Calculated properties

At the r2SCAN shifted to the HSE06 gap level, beta-sodium azide shows a long-wavelength index of refraction of 1.71, a clamped-ion dielectric permittivity ε(∞) of 2.91, an index of refraction n for 589 nm light of 1.74, a zero-frequency electronic birefringence Δn(0) of 0.841, a Δn(589 nm) of 0.912 and a direct optical absorption onset E_onset at 1 μm⁻¹ of 6.06 eV. In experiments on NaN3 (R-3m), the refractive index is 1.52 (along c), the electronic permittivity is 2.2 and the size of the birefringence is 0.36 (at 589 nm). According to r2SCAN shifted to the HSE06 gap, monoclinic Ca3IrO6 (space group P21/c, #14) has a long-wavelength index of refraction of 2.33, a clamped-ion dielectric permittivity ε(∞) of 5.45, an index of refraction n for 589 nm light of 2.77, a zero-frequency electronic birefringence Δn(0) of 0.098, a Δn(589 nm) of 0.283 and a direct optical absorption onset E_onset at 1 μm⁻¹ of 2.21 eV. At the r2SCAN shifted to the HSE06 gap level, orthorhombic MgTe2O5 (space group Pbcn, #60) shows a long-wavelength index of refraction of 2.05, a clamped-ion dielectric permittivity ε(∞) of 4.21, an index of refraction n for 589 nm light of 2.12, a zero-frequency electronic birefringence Δn(0) of 0.073, a Δn(589 nm) of 0.092 and an Abbe number of 20. At the r2SCAN+rVV10 shifted to the HSE06 gap level, C6H6 (space group Pbca) shows a long-wavelength index of refraction of 1.75, a clamped-ion dielectric permittivity ε(∞) of 3.06, an index of refraction n for 589 nm light of 1.79, a zero-frequency electronic birefringence Δn(0) of 0.149, a Δn(589 nm) of 0.165 and an Abbe number of 25. As measured, C6H6 (Pbca) has a refractive index of 1.62 (film, at 670 nm, 100 K, two-angle laser interferometry).